Computed values

- Al$_3$Zn$_3$Ag$_2$ [C2/m]: r²SCAN CIE L* 89, CIE 1976 a* coordinate 1, b* (CIELAB color) -3, CIELAB chroma 3
- SrB$_2$PbO$_6$ [R$\bar{3}$], neutral vacant Sr site, pure-element reservoirs, 40-atom supercell: r2SCAN+rVV10 E$_{form}$ 11.81 eV
- Cd$_2$MgSeTe$_2$ [Cm]: r2SCAN-L electron effective mass 0.14 m₀
- TaS$_2$H [R3m]: HSE06+D3(BJ) enthalpy of formation -1.10 eV/atom
- IrCaF$_6$ [R$\bar{3}$]: HSE06 maximum absolute local magnetic moment on Ir (atomic-sphere integration) 0.55 μB
- ordered In$_{1.75}$Ga$_{0.25}$O$_3$ [C2/c], N-on-O substitution, 8f site at (0.1, 0.13, 0.74): r2SCAN with HSE06 band edges unpaired electron count at charge +3 2, unpaired electron count at charge +2 1, unpaired electron count at charge +1 0.00, unpaired electron count at charge 0 1, unpaired electron count at charge -1 0.00
- Ta$_4$Na$_2$O$_{11}$ [R$\bar{3}$c]: HSE06 calculated E$_g$ 5.04 eV [experiment: band gap 4.1 eV (powder, UV-vis diffuse reflectance)]
- NdAsSe [P2$_1$/m]: r2SCAN+rVV10 atomic volume 24.3 Å³/atom
- ordered Mg$_{0.8}$Zn$_{0.2}$O [R$\bar{3}$m]: HSE06 enthalpy of formation -2.52 eV/atom
- C$_{24}$H$_{24}$FeN$_6$O$_2$S$_2$ [P$\bar{1}$]: r2SCAN+rVV10 n-type DOS effective mass 3.4 m₀, CB effective density of states at room temperature 1.6e+20 cm⁻³, energy distance to the next-lowest conduction band with the same spin orientation 0.09 eV, energy of the opposite-spin conduction band minimum above the CBM 0.03 eV, density-of-states mass m$_d$* for holes 12 m₀, effective DOS N$_v$ (T = 300 K) 9.8e+20 cm⁻³
- Sn$_4$Ag$_2$Ba$_3$ [C2/m]: r²SCAN CIE L* 71, CIE 1976 a* coordinate 1, b* (CIELAB color) 3, CIELAB chroma 3
- IrRuTaMg [F$\bar{4}$3m]: r²SCAN calculated smallest valence-to-conduction band separation at the same k-point 0.08 eV, calculated band gap with SOC 0.10 eV
- RhCoSr$_3$O$_6$ [C2/c]: r2SCAN+U saturation magnetization 0.32 T
- Ru$_5$VSc$_2$Si$_2$ [P4/mbm]: r²SCAN atomic volume 14.7 Å³/atom
- C$_9$H$_{10}$N$_4$S$_2$ [P$\bar{1}$]: r2SCAN+rVV10 VB1–VB2 splitting 0.08 eV
- Ba2TmInSe5 [Cmc21]: r2SCAN+rVV10 (remark: 4f levels left out) energy above the convex hull 0.0 meV per atom, calculated density 5.99 g cm⁻³
- In$_5$ZnTe$_8$ [C2]: r2SCAN+rVV10 calculated band gap with SOC 0.00 eV
- Nb5Mo3 [P4/mmm], at 6 GPa: r²SCAN lowest ω$_{opt}$(Γ) (< 0 if imaginary) 55.73 1/cm
- Nb$_3$Mo$_5$ [P4/mmm], with the lattice vectors of Ta$_5$Nb$_3$: PBEsol 300 K lattice-scattering resistivity in the basal plane 5.426 μΩ cm, phonon-induced electrical resistivity in the c direction at room temperature 7.473 μΩ cm, e-ph coupling constant 0.227, 300 K electron mean free path 17.01 nm
- ZnPt$_2$MgSr [I$\bar{4}$m2]: r²SCAN C11 116 GPa, C12 57.3 GPa, C13 77.9 GPa, C33 138 GPa, C44 33.9 GPa, C66 32.6 GPa
- La$_4$CBiSb [Cmcm]: r2SCAN+rVV10 average net Bader charge per La atom 1.38 e, average net Bader charge per C atom -1.91 e, average net Bader charge per Bi atom -1.76 e, average net Bader charge per Sb atom -1.86 e
- Al$_8$Mg$_3$Ba$_3$ [Immm]: r²SCAN product of resistivity and electron mean free path along the least favourable axis 50.6 ×10⁻¹⁶ Ω m²
- Bi$_2$OS$_2$ [C2/m]: r2SCAN+rVV10 maximum phonon frequency 607 1/cm, maximum ω$_{LO}$(Γ) 580 1/cm, average phonon frequency ⟨ω⟩ 198 1/cm, Debye temperature from the mean phonon frequency 380 K, largest phonon band gap 20 1/cm, zero-point energy 36.9 meV per atom
- L10 AuCu [P4/mmm], (100) slab, terminated by Cu over Au and, on the other side, terminated by Au over Cu: r²SCAN mean E$_{surf}$ 1.39 J m-2, directionally averaged mean tensile surface stress f 1.7 N/m
- AuNi$_2$FeN [P4/mmm]: r²SCAN product of resistivity and electron mean free path along the least favourable axis 22.4 ×10⁻¹⁶ Ω m²
- Ga$_3$ZnY [C2]: r²SCAN absorptive part of the interband relative permittivity at 0.5 eV 81, absorptive part of the interband relative permittivity at 0.75 eV 56, absorptive part of the interband relative permittivity at 1 eV 41, absorptive part of the interband relative permittivity at 1.25 eV 38, absorptive part of the interband relative permittivity at 1.5 eV 37, absorptive part of the interband relative permittivity at 2 eV 28
- Ba$_2$PdP$_2$O$_8$ [C2/m], p-type transport: r2SCAN + spin-orbit coupling (remark: The holes are so heavy that they may hop rather than move in bands, which the calculation assumes) peak relaxation-time-normalized power factor at room temperature 13 ×10¹⁰ W/(m K² s), peak relaxation-time-normalized power factor at 600 K 16 ×10¹⁰ W/(m K² s), peak relaxation-time-normalized power factor at 900 K 16 ×10¹⁰ W/(m K² s)
- Rb3CoH6 [Fm-3m]: HSE06 enthalpy of formation -0.24 eV/atom
- AuTlCl$_4$ [C2/c]: GW (G₀W₀@r2SCAN) calculated smallest valence-to-conduction band separation at the same k-point 3.47 eV, quasiparticle renormalization factor Z at the VBM 0.78, Z(CBM) 0.77, calculated band gap with SOC 3.48 eV, calculated smallest direct gap including spin–orbit coupling (SOC) 3.48 eV
- In$_2$Ba$_4$Se$_2$S$_5$ [P4/mbm], at 600 kelvin: r2SCAN+rVV10 ω at 50% κ$_{ph}$ accumulation (100 nm grains) 37 1/cm, ω at 90% κ$_{ph}$ accumulation (100 nm grains) 96 1/cm
- Ru$_4$CrV$_5$ [P4/mmm]: optPBE-vdW enthalpy of formation -0.25 eV/atom
- WMo2Te4Se2 [P3m1]: HSE06 calculated smallest valence-to-conduction band separation at the same k-point 0.46 eV, calculated band gap with SOC 0.13 eV, calculated smallest direct gap including spin–orbit coupling (SOC) 0.13 eV